DFT results

Within GGA-PBEsol, hexagonal close-packed Zr (under an applied pressure of 6 GPa) is found to have an atomic volume of 21.2 Å³ per atom. When Zr (P63/mmc) at ambient pressure is measured, the volume is 23.28 Å³/atom (diffraction). cubic Rb2NbBr6Cl (Fd-3m, #227) (non-spin-polarized) was studied in r²SCAN, where its atomic volume equals 36.5 Å³ per atom. triclinic Cs14Cu11O13 (P1, #1) was studied in r²SCAN, where its atomic volume equals 26.8 Å³ per atom. Within SevenNet-0 (machine-learned potential), AuIn2 (Fm-3m) (+0.5% uniaxial strain along [001]) is found to have an atomic volume of 25.0 Å³ per atom. In the lab, unstrained AuIn2 (Fm-3m) shows a volume of 22.91 Å³/atom (diffraction). Within GGA-PBEsol, hexagonal LiPt (P-6m2, #187) is found to have an atomic volume of 13.5 Å³ per atom. As measured, LiPt (P-6m2) has a volume of 13.62 Å³/atom (diffraction). trigonal HfTi3Nb2N6 (P3m1, #156) was studied in r²SCAN, where its atomic volume equals 10.3 Å³ per atom. rock-salt ScAs (Fm-3m) was studied in PET-MAD-S 1.6 (machine-learned potential), where its atomic volume equals 20.6 Å³ per atom. Measurements on it find a volume of 20.39 Å³/atom (diffraction). Within r²SCAN+rVV10, hexagonal CsZrI3 (P63/mmc, #194) is found to have an atomic volume of 39.3 Å³ per atom. rhombohedral RbLiPb2Te3 (R3m, #160) was studied in r²SCAN+rVV10, where its atomic volume equals 34.4 Å³ per atom. BaMg3S4 (Pm) was studied in r²SCAN, where its atomic volume equals 26.8 Å³ per atom. cubic Ba2GaTaO6 (Fm-3m, #225) was studied in r²SCAN, where its atomic volume equals 13.1 Å³ per atom. orthorhombic Fe3NiB4 (Pmn21, #31) was studied in GGA-PBEsol, where its atomic volume equals 7.7 Å³ per atom. Within r²SCAN, TaNb2C3 (P63/mmc) is found to have an atomic volume of 11.4 Å³ per atom. Within r²SCAN+rVV10, tetragonal ordered Cs0.5Li0.5Cl (P4/nmm, #129) is found to have an atomic volume of 27.7 Å³ per atom. Within GGA-PBEsol, tetragonal In2AlP2As (I-4m2, #119) is found to have an atomic volume of 24.4 Å³ per atom. Within GGA-PBEsol, tetragonal TiNbC2 (P4/mmm, #123) is found to have an atomic volume of 10.5 Å³ per atom.